Calculated properties

Task: estimate the GGA-PBE result for Hf2CuAuGa2 (P-4m2).
Answer: atomic volume 19.2 Å^3/atom

Q: What does r²SCAN give for Mo2C (P-31m)?
A: The atomic volume is 12.4 Å^3/atom.

When ZrRe2 (P63/mmc) is measured, the electron–phonon coupling constant is 0.7 (hexagonal MgZn2-type C14 Laves phase, ceramic, by McMillan's formula, specific heat with McMillan formula).
Q: What does linear response in PBEsol give for C14 Laves phase ZrRe2?
A: The λ is 0.89.

Q: What does r²SCAN give for monoclinic WRh6Pt2Zn (P2/m, #10)?
A: The ρ_calc is 14.68 g/cm3, the cohesive energy of the solid is 5.55 eV atom⁻¹ and the electronic density of states at the Fermi level N(EF) is 0.93 per eV per atom.

Task: estimate the r²SCAN+rVV10 result for rhombohedral Na5BaPbBi (R3m, #160).
Answer: net magnetization 0.00 Bohr magnetons per atom

Q: What does HSE give for HgGaCl4 (P-1)?
A: The computed minimum direct band gap is 4.06 eV.

Q: What does r²SCAN+rVV10 give for orthorhombic Cs2NiSb2 (Cmcm, #63)?
A: The heat of formation is -0.47 eV atom⁻¹.

Task: estimate the WC result for a 2D form of ScSbSe2Te (in-plane εxx = εyy = +2%) (remark: without LO-TO splitting).
Answer: top zone-centre optical mode 244 cm⁻¹

Q: What does GGA-PBEsol give for HfTi2C2N (P-3m1)?
A: The electronic DOS in a window of about ±0.2 eV centered on the Fermi energy is 0.237 states/eV per atom, the Hill-averaged shear modulus GH is 199.9 GPa, the Young's modulus E in the Hill approximation is 480.0 GPa, the C11 is 529.2 GPa, the C12 is 133.3 GPa and the C13 is 139.4 GPa.

When unstrained Na2O (Fm-3m) is measured, the static permittivity is 15 (at 450 MHz).
Q: What does DFT-LDA give for cubic disodium oxide (Fm-3m, #225) (-1.2% uniaxial deformation along [111])?
A: The static εr is 6.6.

Task: estimate the r²SCAN result for orthorhombic BaCa2F6 (Immm, #71).
Answer: ρ_calc 3.96 g/cm3 and cohesive energy of the solid 5.45 eV atom⁻¹

Task: estimate the r²SCAN, for the best-conducting or the mean polarisation result for cubic MgPdP (F-43m, #216).
Answer: energy of the first plasmon for the polarisation of highest conductivity or averaged over polarisations 2.20 eV